ZrHfC2 in P4/mmm by GGA-PBEsol => entropy at 298.15 K 71.56 J/(mol K)
B<sub>2</sub>NAs in No. 115 by GGA-PBEsol => entropy at 298.15 K 44.08 J/(mol K)
In2NP in P3m1 by GGA-PBEsol => entropy at 298.15 K 115.40 J/(mol K)
GaBaGeH in No. 156 by GGA-PBEsol => entropy at 298.15 K 120.96 J/(mol K)
sudburyite (PdSb) in P63/mmc by PET-OMAD-S (machine-learned potential) => entropy at 298.15 K 84.32 J/(mol K)
delafossite CuAlO2 in R-3m, at 8 GPa by PET-OMAD-S (machine-learned potential) => entropy at 298.15 K 63.92 J/(mol K) [observed: CuAlO2 (R-3m) at ambient pressure: standard entropy = 16 cal/(mol K) (298 K)]
Ga2AlP3 in P3m1 by PET-OMAD-S (machine-learned potential) => entropy at 298.15 K 152.04 J/(mol K)
Al<sub>2</sub>PN in No. 160 by PET-OMAD-S (machine-learned potential) => entropy at 298.15 K 66.88 J/(mol K)
ordered In<sub>0.5</sub>Al<sub>0.5</sub>N in No. 166 by GGA-PBEsol => entropy at 298.15 K 34.90 J/(mol K)
AlNb in No. 141 by GGA-PBEsol => entropy at 298.15 K 54.60 J/(mol K)
Ru, at 1.5 gigapascals by PET-OMAD-S (machine-learned potential) => entropy at 298.15 K 26.62 J/(mol K) [observed: Ru (P63/mmc) at ambient pressure: standard entropy = 28.5 J/(mol K) (298.15 K, evaluated compilation)]
L10 IrNb by PET-OMAD-S (machine-learned potential) => entropy at 298.15 K 73.94 J/(mol K)
2H-CuGaO2 in P63/mmc by GGA-PBEsol => entropy at 298.15 K 84.56 J/(mol K) [observed: CuGaO2 (R-3m): standard entropy = 83.3 J/(mol K) (298 K)]
ordered Ga<sub>0.5</sub>Al<sub>0.5</sub>N in No. 123 by PET-OMAD-S (machine-learned potential) => entropy at 298.15 K 30.02 J/(mol K)
Hg<sub>2</sub>Pd in No. 123 by PET-OMAD-S (machine-learned potential) => entropy at 298.15 K 149.97 J/(mol K)
ordered AlAs<sub>0.75</sub>Sb<sub>0.25</sub> in No. 156 by PET-OMAD-S (machine-learned potential) => entropy at 298.15 K 59.96 J/(mol K)